[r²SCAN] CrP4 in C2/c: volume = 15.7 Å³/atom
[r²SCAN] W8Cr in I4/mmm: volume = 15.5 Å³/atom
[rVV10] C7H6N4O in P-1: volume = 10.2 Å³/atom
[r²SCAN] YMgO(BO3) in Pnma: volume = 11.5 Å³/atom
[r2SCAN+U] YMnCrO6 in P-31c: volume = 11.2 Å³/atom
[r2SCAN+rVV10] SnS in P1, no spin: volume = 25.0 Å³/atom; vs experiment: SnS (Pnma): volume = 24.19 Å³/atom (diffraction)
[MACE-MPA-0 (machine-learned potential)] CuNiPt6 in I4/mmm: volume = 14.7 Å³/atom
[r²SCAN] MgAlAsO in Pca21: volume = 16.6 Å³/atom
[PET-MAD-S 1.6 (machine-learned potential)] CdSnBi2 in Fm-3m, pressurized to 1.5 GPa: volume = 27.4 Å³/atom
[r²SCAN] CsInO2 in Pna21: volume = 21.4 Å³/atom
[r²SCAN] Cu10AlIn in P-62m, 2/2 SL: volume = 12.5 Å³/atom
[GFN1-xTB (tight binding)] WS2 in P-6m2 (remark: doubtful: it relaxed to a cell whose proportions differ from the given one's by over 8%): volume = 18.3 Å³/atom; vs experiment: WS2 (R3m): volume = 17.74 Å³/atom (diffraction)
[PBEsol] NiAs-type ScTe in P63/mmc: volume = 24.5 Å³/atom
[r2SCAN+rVV10] CsSbCl6 in C2/c: volume = 28.9 Å³/atom
[r²SCAN] CuIn3 in P3m1: volume = 22.3 Å³/atom
[r²SCAN] TbNi4Au in F-43m: volume = 13.8 Å³/atom
[PBEsol] Cr4CoNiB4 in Pmmm, 1 + 1 superlattice: volume = 8.6 Å³/atom
[MACE-MPA-0 (machine-learned potential)] In7PAs6 in R3m: volume = 29.2 Å³/atom
[SevenNet-0+D3(BJ) (machine-learned potential)] BaSrZr2O6 in Amm2, (100) plane strained biaxially by +1%: volume = 15.1 Å³/atom
[r2SCAN+rVV10] YInTe3 in Ama2: volume = 37.7 Å³/atom
[HSE06] UCuGa in P63/mmc: volume = 17.2 Å³/atom
[r2SCAN+rVV10] RbAuPo2 in P4/mbm: volume = 36.6 Å³/atom
[r²SCAN] Li4Sr3Si2N6 in C2/m: volume = 12.2 Å³/atom
[r²SCAN] HfZr2Ga2 in P4/mbm: volume = 19.7 Å³/atom
[r²SCAN] Hf4SnS8 in R-3m: volume = 23.8 Å³/atom
[r²SCAN] Sr7Zr(BO3)6 in R-3: volume = 13.3 Å³/atom
[r²SCAN] Sr5SnSi2 in I4/mcm: volume = 34.1 Å³/atom
[SevenNet-l3i5 (machine-learned potential)] In2SbAs in P-6m2: volume = 26.9 Å³/atom
[SOGGA] Co2NiCu3Sn6 in R-3: volume = 17.1 Å³/atom
[r²SCAN] ScInN2 in R-3m, (0001) plane strained biaxially by +1.6%: volume = 12.4 Å³/atom
[optB88-vdW] Cr3PtN in Pm-3m (remark: not the ground state; doubtful): volume = 11.3 Å³/atom
[MS2] BaGaAs in P3m1: volume = 28.3 Å³/atom